Calculated properties

HSE run on ordered Ta₁.₇₅Nb₀.₂₅N (P3m1), C on the N site (site 4 of 4), 1 in every 16 substituted finished: mean density of states in a window of roughly ±0.4 eV centred on EF = 0.335 states/eV per atom
r²SCAN+SOC run on Mo₃Co₃Al₂ (R32) finished: mean density of states in a window of roughly ±0.4 eV centred on EF = 0.851 states/eV per atom
optPBE-vdW run on hexagonal Sb2Te (P-3m1), Se substituting for Te (3-fold site), 16.7% Se (remark: doubtful) finished: mean density of states in a window of roughly ±0.4 eV centred on EF = 0.172 states/eV per atom
GFN1-xTB (tight binding) run on TaSi₅CGe₅ (P3m1) finished: mean density of states in a window of roughly ±0.4 eV centred on EF = 0.731 states/eV per atom
r²SCAN+D3(BJ) run on CuSiTe3 (R-3) finished: mean density of states in a window of roughly ±0.4 eV centred on EF = 0.640 states/eV per atom, Γ-point frequency of the computational cell's topmost phonon branch = 465.6 cm^-1
r²SCAN+rVV10 run on HfCoSi (Pnma) finished: mean density of states in a window of roughly ±0.4 eV centred on EF = 0.634 states/eV per atom
r²SCAN run on Y9AgPd5Cu3 (Cm), far pair finished: mean density of states in a window of roughly ±0.4 eV centred on EF = 0.636 states/eV per atom
r²SCAN run on Ta₃Fe₃Ni₃Al₂Ga (Imm2) finished: mean density of states in a window of roughly ±0.4 eV centred on EF = 0.307 states/eV per atom, spin polarization near EF = 39.85 %, max. atomic spin moment ms = 1.467 μ_B, TaFeNiAl–TaFeNiGa mixing energy (F4̄3m endmembers as reference) = -0.722 meV per atom
HSE run on Pd₆ZnBi (P4/mmm) finished: mean density of states in a window of roughly ±0.4 eV centred on EF = 0.513 states/eV per atom
MVS run on TiNbMn₄ (P3̄m1) finished: mean density of states in a window of roughly ±0.4 eV centred on EF = 1.316 states/eV per atom
GGA-PBEsol run on NbWVO₉ (P3m1) finished: mean density of states in a window of roughly ±0.4 eV centred on EF = 0.529 states/eV per atom, spin polarization near EF = -3.57 %, max. atomic spin moment ms = 0.033 μ_B
HSE run on Ta₈Ru₃Zn (P4/mmm), at 4 GPa finished: mean density of states in a window of roughly ±0.4 eV centred on EF = 0.553 states/eV per atom
optB88-vdW run on Nb₅Pt₄Cu (P4/mmm), neutral Nb-on-Pt antisite (site 1 of 2), 40 atoms per supercell finished: mean density of states in a window of roughly ±0.4 eV centred on EF = 0.818 states/eV per atom
vdW-DF3-opt2 run on ordered Sr₂Mg₀.₅Zn₀.₅AlIn₂ (P1) finished: mean density of states in a window of roughly ±0.4 eV centred on EF = 0.433 states/eV per atom
HSE run on BaMgAu (P-6m2), neutral Au-on-Mg antisite, 24-atom cell finished: mean density of states in a window of roughly ±0.4 eV centred on EF = 0.617 states/eV per atom
GGA-PBEsol run on CoRhIn4 (Pmmm), 2 + 2 superlattice finished: mean density of states in a window of roughly ±0.4 eV centred on EF = 0.581 states/eV per atom
HSE06+D3(BJ) run on ordered Zn₀.₂₅Hg₀.₇₅P₂ (C2/m), ε_biax = +0.75% in the (100) plane (remark: doubtful: a label or description may not fit the structure that was computed) finished: mean density of states in a window of roughly ±0.4 eV centred on EF = 0.131 states/eV per atom
r²SCAN+D3(BJ) run on TaWS₂Te₂ (P3m1), ε_biax = -2.4% in the (0001) plane (remark: doubtful: the average over energy may be far from the value at the Fermi level itself, and can even change the other way) finished: mean density of states in a window of roughly ±0.4 eV centred on EF = 0.503 states/eV per atom
optB88-vdW run on ordered Zr₀.₅Ti₀.₅Se₁.₂₅Te₀.₇₅ (P1), Bi on the Te site (site 2 of 3), 1 in every 9 substituted finished: mean density of states in a window of roughly ±0.4 eV centred on EF = 0.458 states/eV per atom
r²SCAN run on Co₄InO₈ (F4̄3m) finished: mean density of states in a window of roughly ±0.4 eV centred on EF = 0.742 states/eV per atom, spin polarization near EF = -44.11 %, max. atomic spin moment ms = 0.181 μ_B
HSE run on orthorhombic platinum silicide (Pnma), Li on the Pt site, 1 in every 16 substituted finished: mean density of states in a window of roughly ±0.4 eV centred on EF = 0.201 states/eV per atom
GGA-PBEsol run on Sr2PdAuZn2 (Pmc21) finished: mean density of states in a window of roughly ±0.4 eV centred on EF = 0.504 states/eV per atom, Γ-point frequency of the computational cell's topmost phonon branch = 159.3 cm^-1, SrPdZn–SrAuZn mixing energy (Pnma endmembers as reference) = 2.210 meV per atom
DFT-LDA run on discandium carbide (P3̄m1), O on the C site, 1 in every 9 substituted finished: mean density of states in a window of roughly ±0.4 eV centred on EF = 0.895 states/eV per atom
GGA-PBEsol run on ZrNi₂SiGe (I4mm), superlattice with a 3 + 3 repeat finished: mean density of states in a window of roughly ±0.4 eV centred on EF = 0.628 states/eV per atom
r²SCAN run on Zr₃C₂P (P6₃/mmc) finished: mean density of states in a window of roughly ±0.4 eV centred on EF = 0.245 states/eV per atom
HSE run on SrFeCoP₂ (I4̄m2) finished: mean density of states in a window of roughly ±0.4 eV centred on EF = 0.265 states/eV per atom, Γ-point frequency of the computational cell's topmost phonon branch = 420.9 cm^-1
GGA-PBEsol run on ordered TaW₁.₅Mo₀.₅N₃ (P3m1), neutral vacant Mo site, 48 atoms per supercell finished: mean density of states in a window of roughly ±0.4 eV centred on EF = 0.505 states/eV per atom
MS-PBEl run on W₂Al (I4/mcm) finished: mean density of states in a window of roughly ±0.4 eV centred on EF = 0.669 states/eV per atom
DFT-LDA run on Fe3Al (P4/mmm) finished: mean density of states in a window of roughly ±0.4 eV centred on EF = 1.071 states/eV per atom, spin polarization near EF = -19.87 %, max. atomic spin moment ms = 2.393 μ_B [experimental value: Fe3Al (Fm-3m): ordered moment 2.18 μB (for Fe)]
rev-vdW-DF2 run on TaSn₂Pt₂Se₁₀ (C2/m) finished: mean density of states in a window of roughly ±0.4 eV centred on EF = 0.353 states/eV per atom
DFT-LDA run on ordered SrMg₂In₀.₅Ga₁.₅ (P4̄m2) finished: mean density of states in a window of roughly ±0.4 eV centred on EF = 0.519 states/eV per atom
r²SCAN+SOC run on Sc₂Mn₃Al (R3̄m), Mg on the Sc site, 1 in every 8 substituted finished: mean density of states in a window of roughly ±0.4 eV centred on EF = 0.843 states/eV per atom